Computed values

Within r2SCAN, AcMn4Sn2 (P42/mnm) is found to have a magnetic moment of 0.0 μB per atom.

orthorhombic WO2Cl2 (tungsten dioxydichloride) (No. 31) was studied in r2SCAN, where its magnetic moment equals 0.0 μB per atom.

hexagonal CaZn2 (No. 191) was studied in PBEsol, where its magnetic moment equals 0.0 μB per atom.

Th2PtSi3 (Imm2) was studied in r²SCAN+rVV10, where its magnetic moment equals 0.0 μB per atom.

Ba5Ac2Nb16O40 (P2/m) was studied in r2SCAN, where its magnetic moment equals 0.0 μB per atom.

triclinic CaU2WO10 (No. 1) was studied in r2SCAN, where its magnetic moment equals 0.0 μB per atom.

Within r2SCAN, L12 ScAl3 (Pm-3m) is found to have a magnetic moment of 0.0 μB per atom.

Within r2SCAN, cubic Cu6GeWS8 (No. 216) is found to have a magnetic moment of 0.0 μB per atom.

zinc-blende CdS (F-43m) was studied in r2SCAN, where its magnetic moment equals 0.0 μB per atom.

orthorhombic BaYAgTe3 (No. 63) was studied in r²SCAN+rVV10, where its magnetic moment equals 0.0 μB per atom.

Within vdW-DF, monoclinic MnPTe3 (No. 12) (-3% biaxial strain in the (001) plane) is found to have a magnetic moment of 0.0 μB per atom.

rhombohedral RbNbS2 (No. 160) was studied in r²SCAN+rVV10, where its magnetic moment equals 0.0 μB per atom.

Ba3MnO5 (I4/mcm) was studied in r²SCAN+U, where its magnetic moment equals 0.0 μB per atom.

monoclinic CuMgS4 (No. 14) was studied in r2SCAN, where its magnetic moment equals 0.0 μB per atom.

CsZnInF6 (Imma) was studied in PBE, where its magnetic moment equals 0.0 μB per atom.

hexagonal CeAl2 (cerium dialuminide) (No. 191) was studied in r2SCAN, where its magnetic moment equals 0.0 μB per atom.

Mg2ZrCl2F6 (C2/m) was studied in r2SCAN, where its magnetic moment equals 0.0 μB per atom.

Within r2SCAN, LiLaMgAg (F-43m) is found to have a magnetic moment of 0.2 μB per atom.

monoclinic NaLi3(BF4)4 (No. 10) was studied in PBEsol, where its magnetic moment equals 0.0 μB per atom.

cubic TiAuGa (No. 216) was studied in r²SCANh, where its magnetic moment equals 0.0 μB per atom.

hexagonal Ti2Fe3Zn2 (No. 191) was studied in PBE, where its magnetic moment equals 0.4 μB per atom.

orthorhombic MgGeAs (No. 44) was studied in PBEsol, where its magnetic moment equals 0.0 μB per atom.

cubic BaPbV2O6 (No. 225) was studied in PBE, where its magnetic moment equals 0.0 μB per atom.

Measurements on SrFe0.5Ni0.5O3 (alloy, Pm-3m) find a saturation moment per atom of 0.36 μB (5 K, SQUID magnetometry). cubic Sr2NiFeO6 (No. 225) was studied in r2SCAN, where its magnetic moment equals 0.4 μB per atom.